First-principles data

Ag1 Bi1 Cl6 Pb1 (P-31c, No. 163)
functional: r2SCAN shifted to the HSE06 gap with spin–orbit coupling
refractive index n (λ → ∞): 2.14
optical dielectric constant: 4.57
n at 589 nm: 2.29
long-wavelength Δn: 0.013
Δn at 589 nm: 0.011
E_onset (direct absorption, α = 1/μm): 2.68 eV

Br1 Se1 U1 (P-1, No. 2)
functional: r2SCAN+rVV10 shifted to the HSE06 gap
refractive index n (λ → ∞): 2.49
optical dielectric constant: 6.18
n at 589 nm: 2.88
long-wavelength Δn: 0.184
Δn at 589 nm: 0.346
E_onset (direct absorption, α = 1/μm): 1.80 eV

C14H14F3NO3 (P-1, No. 2)
functional: r2SCAN+rVV10 shifted to the HSE06 gap
refractive index n (λ → ∞): 1.84
optical dielectric constant: 3.40
n at 589 nm: 2.02
long-wavelength Δn: 0.695
Δn at 589 nm: 1.063
E_onset (direct absorption, α = 1/μm): 2.94 eV

Bi2 O5 Rb2 (P1, No. 1)
functional: r2SCAN shifted to the HSE06 gap
refractive index n (λ → ∞): 1.91
optical dielectric constant: 3.65
n at 589 nm: 1.99
long-wavelength Δn: 0.103
Δn at 589 nm: 0.126
ν_d: 14

Br2 F1 Sm1 (R3m, No. 160)
functional: r2SCAN+rVV10 shifted to the HSE06 gap
refractive index n (λ → ∞): 1.90
optical dielectric constant: 3.62
n at 589 nm: 1.94
long-wavelength Δn: 0.008
Δn at 589 nm: 0.009
ν_d: 33

Ce2O(AsO4)2 (Cmce)
functional: r2SCAN shifted to the HSE06 gap
refractive index n (λ → ∞): 1.87
optical dielectric constant: 3.49
n at 589 nm: 1.93
long-wavelength Δn: 0.175
Δn at 589 nm: 0.195
ν_d: 17

double perovskite Ba2EuSbO6
functional: r2SCAN shifted to the HSE06 gap
refractive index n (λ → ∞): 1.86
optical dielectric constant: 3.47
n at 589 nm: 1.89
ν_d: 43
E_onset (direct absorption, α = 1/μm): 3.75 eV
computed onset–gap separation (E_onset − E_gap): 0.15 eV

Mg1 O6 Ru1 Te1 (P4_2nm, No. 102)
functional: r2SCAN shifted to the HSE06 gap
refractive index n (λ → ∞): 2.29
optical dielectric constant: 5.26
n at 589 nm: 2.44
long-wavelength Δn: 0.250
Δn at 589 nm: 0.334
E_onset (direct absorption, α = 1/μm): 2.54 eV

Cs3 F9 Mn2 Sr1 (P-3m1, No. 164)
functional: r2SCAN+U shifted to the HSE06 gap
refractive index n (λ → ∞): 1.54
optical dielectric constant: 2.38
n at 589 nm: 1.55
long-wavelength Δn: 0.000
Δn at 589 nm: 0.000
ν_d: 78

Ce1 Cl5 Na2 (Cmcm, No. 63)
functional: r2SCAN+U shifted to the HSE06 gap
refractive index n (λ → ∞): 1.53
optical dielectric constant: 2.33
n at 589 nm: 1.54
long-wavelength Δn: 0.040
Δn at 589 nm: 0.043
ν_d: 57

Fe2TiO4 (iron orthotitanate) (C2/c, No. 15)
functional: r2SCAN+U shifted to the HSE06 gap
refractive index n (λ → ∞): 2.29
optical dielectric constant: 5.23
n at 589 nm: 2.59
long-wavelength Δn: 0.191
Δn at 589 nm: 0.572
E_onset (direct absorption, α = 1/μm): 1.97 eV

NaMg4P3 (R-3m)
functional: r2SCAN shifted to the HSE06 gap
refractive index n (λ → ∞): 2.60
optical dielectric constant: 6.75
n at 589 nm: 2.86
long-wavelength Δn: 0.086
Δn at 589 nm: 0.138
E_onset (direct absorption, α = 1/μm): 2.54 eV

alpha-platinum dioxide (P6_3mc, No. 186)
functional: r2SCAN+rVV10 shifted to the HSE06 gap
refractive index n (λ → ∞): 2.64
optical dielectric constant: 6.94
n at 589 nm: 2.78
long-wavelength Δn: 0.630
Δn at 589 nm: 0.714
ν_d: 15

stannite copper cobalt tin sulfide
functional: r2SCAN shifted to the HSE06 gap
refractive index n (λ → ∞): 3.01
optical dielectric constant: 9.05
n at 589 nm: 3.94
long-wavelength Δn: 0.110
Δn at 589 nm: 0.906
E_onset (direct absorption, α = 1/μm): 1.59 eV

Ag3 Bi4 La3 (I-43d, No. 220)
functional: r2SCAN+rVV10 shifted to the HSE06 gap
refractive index n (λ → ∞): 4.78
optical dielectric constant: 22.8
n at 589 nm: 4.81
E_onset (direct absorption, α = 1/μm): 1.01 eV
computed onset–gap separation (E_onset − E_gap): 0.26 eV
E_onset (direct absorption, α = 10/μm): 1.31 eV

FrY2F7 (Cmmm)
functional: r2SCAN shifted to the HSE06 gap
refractive index n (λ → ∞): 1.50
optical dielectric constant: 2.25
n at 589 nm: 1.51
long-wavelength Δn: 0.011
Δn at 589 nm: 0.012
ν_d: 91

Ag1 B1 F2 O1 (P2_1/c, No. 14)
functional: r2SCAN shifted to the HSE06 gap
refractive index n (λ → ∞): 1.60
optical dielectric constant: 2.57
n at 589 nm: 1.62
long-wavelength Δn: 0.004
Δn at 589 nm: 0.004
ν_d: 65

C16H8F3NS3 (P-1, No. 2)
functional: r2SCAN+rVV10 shifted to the HSE06 gap
refractive index n (λ → ∞): 1.96
optical dielectric constant: 3.84
n at 589 nm: 2.08
long-wavelength Δn: 0.548
Δn at 589 nm: 0.687
E_onset (direct absorption, α = 1/μm): 2.64 eV

high-temperature LiTa3O8 (Pmma, No. 51)
functional: r2SCAN shifted to the HSE06 gap
refractive index n (λ → ∞): 2.11
optical dielectric constant: 4.46
n at 589 nm: 2.17
long-wavelength Δn: 0.164
Δn at 589 nm: 0.194
ν_d: 25

MgAl6O10 (Cm)
functional: r2SCAN shifted to the HSE06 gap
refractive index n (λ → ∞): 1.68
optical dielectric constant: 2.82
n at 589 nm: 1.69
long-wavelength Δn: 0.003
Δn at 589 nm: 0.003
ν_d: 79
observed: MgAl6O10 (spinel, Fd-3m): refractive index = 1.7266 (at 589 nm, synthetic, MgO.3Al2O3)

K1 S3 U1 (Pm-3m, No. 221)
functional: r2SCAN+rVV10 shifted to the HSE06 gap
refractive index n (λ → ∞): 2.80
optical dielectric constant: 7.85
n at 589 nm: 2.82
E_onset (direct absorption, α = 1/μm): 1.60 eV
computed onset–gap separation (E_onset − E_gap): 0.00 eV
E_onset (direct absorption, α = 10/μm): 1.72 eV

Bi1 In3 Na4 S8 (R-3m, No. 166)
functional: r2SCAN shifted to the HSE06 gap
refractive index n (λ → ∞): 2.48
optical dielectric constant: 6.17
n at 589 nm: 2.66
long-wavelength Δn: 0.150
Δn at 589 nm: 0.204
E_onset (direct absorption, α = 1/μm): 3.07 eV

CaMg2MoN4 (Pmn21)
functional: r2SCAN shifted to the HSE06 gap
refractive index n (λ → ∞): 2.28
optical dielectric constant: 5.21
n at 589 nm: 2.38
long-wavelength Δn: 0.012
Δn at 589 nm: 0.013
ν_d: 18

Ag2 Cl8 Pb1 Pu1 (P-1, No. 2)
functional: r2SCAN+rVV10 shifted to the HSE06 gap
refractive index n (λ → ∞): 2.39
optical dielectric constant: 5.72
n at 589 nm: 1.70
long-wavelength Δn: 0.537
Δn at 589 nm: 0.405
E_onset (direct absorption, α = 1/μm): 0.90 eV

Ag1 Lu1 Ra1 S3 (C2/m, No. 12)
functional: r2SCAN shifted to the HSE06 gap
refractive index n (λ → ∞): 2.41
optical dielectric constant: 5.81
n at 589 nm: 2.58
long-wavelength Δn: 0.024
Δn at 589 nm: 0.093
E_onset (direct absorption, α = 1/μm): 2.63 eV

CaIrO3-type NaCoF3
functional: r2SCAN+U shifted to the HSE06 gap
refractive index n (λ → ∞): 1.48
optical dielectric constant: 2.18
n at 589 nm: 1.49
long-wavelength Δn: 0.017
Δn at 589 nm: 0.018
ν_d: 73
observed: NaCoF3 (Pnma): refractive index = 1.455 (at 589 nm)

Li2SiF6 (lithium hexafluorosilicate) (P321, No. 150)
functional: r2SCAN shifted to the HSE06 gap
refractive index n (λ → ∞): 1.38
optical dielectric constant: 1.89
n at 589 nm: 1.38
long-wavelength Δn: 0.005
Δn at 589 nm: 0.005
ν_d: 160

C17H16N2S3 (P-1, No. 2)
functional: r2SCAN+rVV10 shifted to the HSE06 gap
refractive index n (λ → ∞): 1.87
optical dielectric constant: 3.50
n at 589 nm: 1.93
long-wavelength Δn: 0.172
Δn at 589 nm: 0.197
ν_d: 18

F4 Li1 Pd1 (P2_1/c, No. 14)
functional: r2SCAN shifted to the HSE06 gap
refractive index n (λ → ∞): 1.84
optical dielectric constant: 3.39
n at 589 nm: 1.95
long-wavelength Δn: 0.097
Δn at 589 nm: 0.195
ν_d: 7.9

Ca3 Fe2 Ga2 O10 (Pc, No. 7)
functional: r2SCAN+U shifted to the HSE06 gap
refractive index n (λ → ∞): 2.40
optical dielectric constant: 5.76
n at 589 nm: 2.98
long-wavelength Δn: 0.206
Δn at 589 nm: 0.611
E_onset (direct absorption, α = 1/μm): 1.79 eV

Ba1 F8 Mg2 Sr1 (I-4, No. 82)
functional: r2SCAN shifted to the HSE06 gap
refractive index n (λ → ∞): 1.43
optical dielectric constant: 2.04
n at 589 nm: 1.44
long-wavelength Δn: 0.003
Δn at 589 nm: 0.003
ν_d: 100

2H-gallium phosphide
functional: r2SCAN shifted to the HSE06 gap
refractive index n (λ → ∞): 2.95
optical dielectric constant: 8.72
n at 589 nm: 3.21
long-wavelength Δn: 0.049
Δn at 589 nm: 0.066
E_onset (direct absorption, α = 1/μm): 2.90 eV
observed: GaP (F-43m): electronic permittivity = 9.11; GaP (zincblende, F-43m): refractive index = 3.452 (about 540-590 nm where possible)